Simulation summary

| Formula | Symmetry | Case | Theory | Result | lab value |
|---|---|---|---|---|---|
| Pd1 Pt1 Si1 | F$\bar{4}$3m, #216 | - | PET-OMAD-S (machine-learned potential) | lowest optical-branch frequency at the BZ center (negative for an imaginary mode) 183.6 cm^-1; mean coefficient of linear thermal expansion at T = 300 K 9.030 ppm/K; mean Gruneisen parameter ⟨γ⟩ (300 K) 2.120; heat capacity at 300 K under constant pressure 69.66 J/(mol K); S(298.15 K) 94.38 J/(mol K) | - |
| Bi4 Mg5 Sr1 | P$\bar{3}$m1, #164 | - | r2SCAN | lowest optical-branch frequency at the BZ center (negative for an imaginary mode) 33.23 cm^-1; mean coefficient of linear thermal expansion at T = 300 K 17.85 ppm/K; mean Gruneisen parameter ⟨γ⟩ (300 K) 1.571; heat capacity at 300 K under constant pressure 245.2 J/(mol K); S(298.15 K) 420.8 J/(mol K) | - |
| Cu1 Hf1 Se3 Tl1 | Cmcm, #63 | - | PBEsol | lowest optical-branch frequency at the BZ center (negative for an imaginary mode) 28.60 cm^-1; mean coefficient of linear thermal expansion at T = 300 K 22.41 ppm/K; mean Gruneisen parameter ⟨γ⟩ (300 K) 1.549; heat capacity at 300 K under constant pressure 149.16 J/(mol K); S(298.15 K) 261.72 J/(mol K) | - |
| Hf3 Mg1 N1 | Pm$\bar{3}$m, #221 | - | PBEsol | lowest optical-branch frequency at the BZ center (negative for an imaginary mode) 131.6 cm^-1; mean coefficient of linear thermal expansion at T = 300 K 6.824 ppm/K; mean Gruneisen parameter ⟨γ⟩ (300 K) 1.427; heat capacity at 300 K under constant pressure 112.25 J/(mol K); S(298.15 K) 156.15 J/(mol K) | - |
| As2 Ga5 P2 Sb1 | I$\bar{4}$m2, #119 | - | r2SCAN | lowest optical-branch frequency at the BZ center (negative for an imaginary mode) 57.68 cm^-1; mean coefficient of linear thermal expansion at T = 300 K 5.319 ppm/K; mean Gruneisen parameter ⟨γ⟩ (300 K) 0.705; heat capacity at 300 K under constant pressure 228.7 J/(mol K); S(298.15 K) 314.2 J/(mol K) | - |
| Al3 As1 Ga1 P3 | Pm, #6 | - | r2SCAN | lowest optical-branch frequency at the BZ center (negative for an imaginary mode) 89.51 cm^-1; mean coefficient of linear thermal expansion at T = 300 K 4.208 ppm/K; mean Gruneisen parameter ⟨γ⟩ (300 K) 0.653; heat capacity at 300 K under constant pressure 169.60 J/(mol K); S(298.15 K) 182.40 J/(mol K) | - |
| Ir1 P1 Te1 | P2$_1$3, #198 | - | PET-OMAD-S (machine-learned potential) | lowest optical-branch frequency at the BZ center (negative for an imaginary mode) 101.3 cm^-1; mean coefficient of linear thermal expansion at T = 300 K 6.092 ppm/K; mean Gruneisen parameter ⟨γ⟩ (300 K) 1.433; heat capacity at 300 K under constant pressure 67.95 J/(mol K); S(298.15 K) 84.00 J/(mol K) | - |
| Al1 Mo1 Ti2 | Fm$\bar{3}$m, #225 | - | r2SCAN | lowest optical-branch frequency at the BZ center (negative for an imaginary mode) 178.6 cm^-1; mean coefficient of linear thermal expansion at T = 300 K 6.816 ppm/K; mean Gruneisen parameter ⟨γ⟩ (300 K) 1.356; heat capacity at 300 K under constant pressure 92.20 J/(mol K); S(298.15 K) 104.36 J/(mol K) | - |
| Pd1 Ru1 Si1 | F$\bar{4}$3m, #216 | - | LDA | lowest optical-branch frequency at the BZ center (negative for an imaginary mode) 226.4 cm^-1; mean coefficient of linear thermal expansion at T = 300 K 6.467 ppm/K; mean Gruneisen parameter ⟨γ⟩ (300 K) 1.684; heat capacity at 300 K under constant pressure 68.31 J/(mol K); S(298.15 K) 80.46 J/(mol K) | - |
| In2 Pd1 | Fm$\bar{3}$m, #225 | - | r2SCAN | lowest optical-branch frequency at the BZ center (negative for an imaginary mode) 128.0 cm^-1; mean coefficient of linear thermal expansion at T = 300 K 13.88 ppm/K; mean Gruneisen parameter ⟨γ⟩ (300 K) 2.003; heat capacity at 300 K under constant pressure 75.48 J/(mol K); S(298.15 K) 128.04 J/(mol K) | - |
| La1 N1 Ni1 Si1 | P4/nmm, #129 | - | PET-OMAD-S (machine-learned potential) | lowest optical-branch frequency at the BZ center (negative for an imaginary mode) 61.41 cm^-1; mean coefficient of linear thermal expansion at T = 300 K 14.36 ppm/K; mean Gruneisen parameter ⟨γ⟩ (300 K) 2.293; heat capacity at 300 K under constant pressure 88.00 J/(mol K); S(298.15 K) 109.88 J/(mol K) | - |
| Cd1 P1 Sb1 Sn1 | I2$_1$2$_1$2$_1$, #24 | - | PET-OMAD-S (machine-learned potential) | lowest optical-branch frequency at the BZ center (negative for an imaginary mode) 42.91 cm^-1; mean coefficient of linear thermal expansion at T = 300 K 1.419 ppm/K; mean Gruneisen parameter ⟨γ⟩ (300 K) 0.156; heat capacity at 300 K under constant pressure 94.28 J/(mol K); S(298.15 K) 160.04 J/(mol K) | - |
| Ga1 Mg1 Rh1 Ti1 | F$\bar{4}$3m, #216 | - | r2SCAN | lowest optical-branch frequency at the BZ center (negative for an imaginary mode) 166.7 cm^-1; mean coefficient of linear thermal expansion at T = 300 K 11.19 ppm/K; mean Gruneisen parameter ⟨γ⟩ (300 K) 1.909; heat capacity at 300 K under constant pressure 92.52 J/(mol K); S(298.15 K) 114.24 J/(mol K) | - |
| Ba1 Bi1 Mg2 Sb1 | P3m1, #156 | - | PBEsol | lowest optical-branch frequency at the BZ center (negative for an imaginary mode) 59.56 cm^-1; mean coefficient of linear thermal expansion at T = 300 K 13.94 ppm/K; α$_{⊥c}$(300 K) 12.19 ppm/K; α$_c$ at 300 K 17.43 ppm/K; mean Gruneisen parameter ⟨γ⟩ (300 K) 1.275; heat capacity at 300 K under constant pressure 121.75 J/(mol K) | - |
| O4 Si1 Sn1 | Cmmm, #65 | - | PBEsol | lowest optical-branch frequency at the BZ center (negative for an imaginary mode) 135.0 cm^-1; mean coefficient of linear thermal expansion at T = 300 K 4.260 ppm/K; mean Gruneisen parameter ⟨γ⟩ (300 K) 1.073; heat capacity at 300 K under constant pressure 102.60 J/(mol K); S(298.15 K) 85.32 J/(mol K) | - |
| Cd2 Mg1 S3 | P$\bar{3}$m1, #164 | - | PET-OMAD-S (machine-learned potential) | lowest optical-branch frequency at the BZ center (negative for an imaginary mode) 78.08 cm^-1; mean coefficient of linear thermal expansion at T = 300 K 20.00 ppm/K; α$_{⊥c}$(300 K) 21.52 ppm/K; α$_c$ at 300 K 16.95 ppm/K; mean Gruneisen parameter ⟨γ⟩ (300 K) 2.265; heat capacity at 300 K under constant pressure 146.76 J/(mol K) | - |
| Cr1 V3 | Fm$\bar{3}$m, #225 | - | PBEsol | lowest optical-branch frequency at the BZ center (negative for an imaginary mode) 250.4 cm^-1; mean coefficient of linear thermal expansion at T = 300 K 7.572 ppm/K; mean Gruneisen parameter ⟨γ⟩ (300 K) 1.565; heat capacity at 300 K under constant pressure 95.36 J/(mol K); S(298.15 K) 106.48 J/(mol K) | - |
| chalcopyrite cadmium tin phosphide (CdSnP2) | - | - | PBEsol | lowest optical-branch frequency at the BZ center (negative for an imaginary mode) 56.41 cm^-1; mean coefficient of linear thermal expansion at T = 300 K 4.485 ppm/K; mean Gruneisen parameter ⟨γ⟩ (300 K) 0.582; heat capacity at 300 K under constant pressure 90.96 J/(mol K); S(298.15 K) 133.12 J/(mol K) | standard entropy 150.7 J/(mol K) |
| HfSnO4 | Cmmm | - | r2SCAN | lowest optical-branch frequency at the BZ center (negative for an imaginary mode) 122.9 cm^-1; mean coefficient of linear thermal expansion at T = 300 K 2.786 ppm/K; mean Gruneisen parameter ⟨γ⟩ (300 K) 0.717; heat capacity at 300 K under constant pressure 112.86 J/(mol K); S(298.15 K) 112.20 J/(mol K) | - |
| Ag1 In1 La1 Sr1 | F$\bar{4}$3m, #216 | - | PET-OMAD-S (machine-learned potential) | lowest optical-branch frequency at the BZ center (negative for an imaginary mode) 56.54 cm^-1; mean coefficient of linear thermal expansion at T = 300 K 17.18 ppm/K; mean Gruneisen parameter ⟨γ⟩ (300 K) 1.543; heat capacity at 300 K under constant pressure 100.76 J/(mol K); S(298.15 K) 206.84 J/(mol K) | - |
| Al5 As2 P3 | I$\bar{4}$m2, #119 | - | PET-OMAD-S (machine-learned potential) | lowest optical-branch frequency at the BZ center (negative for an imaginary mode) 73.30 cm^-1; mean coefficient of linear thermal expansion at T = 300 K 2.520 ppm/K; mean Gruneisen parameter ⟨γ⟩ (300 K) 0.352; heat capacity at 300 K under constant pressure 213.4 J/(mol K); S(298.15 K) 250.7 J/(mol K) | - |
| As1 Mg1 P1 Sn1 | I2$_1$2$_1$2$_1$, #24 | - | r2SCAN | lowest optical-branch frequency at the BZ center (negative for an imaginary mode) 79.18 cm^-1; mean coefficient of linear thermal expansion at T = 300 K 4.315 ppm/K; mean Gruneisen parameter ⟨γ⟩ (300 K) 0.525; heat capacity at 300 K under constant pressure 90.96 J/(mol K); S(298.15 K) 124.52 J/(mol K) | - |
| AgCuAl2Te4 | I-42m | - | PBEsol | lowest optical-branch frequency at the BZ center (negative for an imaginary mode) 45.58 cm^-1; mean coefficient of linear thermal expansion at T = 300 K 5.767 ppm/K; mean Gruneisen parameter ⟨γ⟩ (300 K) 0.678; heat capacity at 300 K under constant pressure 189.12 J/(mol K); S(298.15 K) 316.24 J/(mol K) | - |
| WC-type NbN | P-6m2 | at 7.5 GPa | PBEsol | lowest optical-branch frequency at the BZ center (negative for an imaginary mode) 545.2 cm^-1; mean coefficient of linear thermal expansion at T = 300 K 3.691 ppm/K; α$_{⊥c}$(300 K) 3.879 ppm/K; α$_c$ at 300 K 3.316 ppm/K; mean Gruneisen parameter ⟨γ⟩ (300 K) 1.437; heat capacity at 300 K under constant pressure 35.88 J/(mol K) | NbN (cubic B1, Fm-3m) at ambient pressure: linear thermal expansion coefficient 10 10⁻⁶/K (273 to 1273 K); NbN (fcc, Fm-3m) at ambient pressure: linear thermal expansion coefficient 10.1 10⁻⁶/K; NbN (phase not stated) at ambient pressure: linear thermal expansion coefficient 10.1 10⁻⁶/K (293 to 543 K), heat capacity 38.99 J/(mol K) (298.15 K) |
| Ba2 H6 Ru1 | Fm$\bar{3}$m, #225 | - | PET-OMAD-S (machine-learned potential) | lowest optical-branch frequency at the BZ center (negative for an imaginary mode) 97.88 cm^-1; mean coefficient of linear thermal expansion at T = 300 K 16.78 ppm/K; mean Gruneisen parameter ⟨γ⟩ (300 K) 1.361; heat capacity at 300 K under constant pressure 121.05 J/(mol K); S(298.15 K) 152.37 J/(mol K) | - |
| Ag3 In1 | P$\bar{6}$m2, #187 | - | r2SCAN | lowest optical-branch frequency at the BZ center (negative for an imaginary mode) 51.11 cm^-1; mean coefficient of linear thermal expansion at T = 300 K 24.91 ppm/K; α$_{⊥c}$(300 K) 30.08 ppm/K; α$_c$ at 300 K 14.58 ppm/K; mean Gruneisen parameter ⟨γ⟩ (300 K) 2.867; heat capacity at 300 K under constant pressure 105.04 J/(mol K) | Ag3 In1 (alloy, P63/mmc): linear thermal expansion coefficient 18.63 10⁻⁶/K (343 to 523 K, thermomechanical analysis) |
| BaSr2Te3 | P-3m1 | - | r2SCAN | lowest optical-branch frequency at the BZ center (negative for an imaginary mode) 58.96 cm^-1; mean coefficient of linear thermal expansion at T = 300 K 14.63 ppm/K; α$_{⊥c}$(300 K) 14.61 ppm/K; α$_c$ at 300 K 14.68 ppm/K; mean Gruneisen parameter ⟨γ⟩ (300 K) 1.434; heat capacity at 300 K under constant pressure 149.94 J/(mol K) | - |
| CuAu-type copper gallium sulfide (CuGaS2) | - | - | PET-OMAD-S (machine-learned potential) | lowest optical-branch frequency at the BZ center (negative for an imaginary mode) 84.48 cm^-1; mean coefficient of linear thermal expansion at T = 300 K 7.513 ppm/K; mean Gruneisen parameter ⟨γ⟩ (300 K) 0.921; heat capacity at 300 K under constant pressure 90.44 J/(mol K); S(298.15 K) 119.64 J/(mol K) | CuGaS2 (I-42d): linear thermal expansion coefficient 7.7 10⁻⁶/K, heat capacity 89.2 J/(mol K) (single crystal) |
| Lu1 Pt1 Si1 | Pnma, #62 | - | PET-OMAD-S (machine-learned potential) | lowest optical-branch frequency at the BZ center (negative for an imaginary mode) 70.97 cm^-1; mean coefficient of linear thermal expansion at T = 300 K 10.15 ppm/K; mean Gruneisen parameter ⟨γ⟩ (300 K) 1.885; heat capacity at 300 K under constant pressure 71.67 J/(mol K); S(298.15 K) 112.02 J/(mol K) | - |
| Ag2 Ba1 Te2 | I4/mmm, #139 | - | PBEsol | lowest optical-branch frequency at the BZ center (negative for an imaginary mode) 53.64 cm^-1; mean coefficient of linear thermal expansion at T = 300 K 25.28 ppm/K; α$_{⊥c}$(300 K) 35.22 ppm/K; α$_c$ at 300 K 5.397 ppm/K; mean Gruneisen parameter ⟨γ⟩ (300 K) 2.432; heat capacity at 300 K under constant pressure 129.75 J/(mol K) | - |
| Ca1 Cd2 Sb2 | P$\bar{3}$m1, #164 | - | PET-OMAD-S (machine-learned potential) | lowest optical-branch frequency at the BZ center (negative for an imaginary mode) 44.43 cm^-1; mean coefficient of linear thermal expansion at T = 300 K 19.24 ppm/K; α$_{⊥c}$(300 K) 19.10 ppm/K; α$_c$ at 300 K 19.51 ppm/K; mean Gruneisen parameter ⟨γ⟩ (300 K) 1.705; heat capacity at 300 K under constant pressure 125.30 J/(mol K) | - |
| VWMoRu | F-43m | - | PET-OMAD-S (machine-learned potential) | lowest optical-branch frequency at the BZ center (negative for an imaginary mode) 141.3 cm^-1; mean coefficient of linear thermal expansion at T = 300 K 6.613 ppm/K; mean Gruneisen parameter ⟨γ⟩ (300 K) 1.939; heat capacity at 300 K under constant pressure 94.64 J/(mol K); S(298.15 K) 123.80 J/(mol K) | - |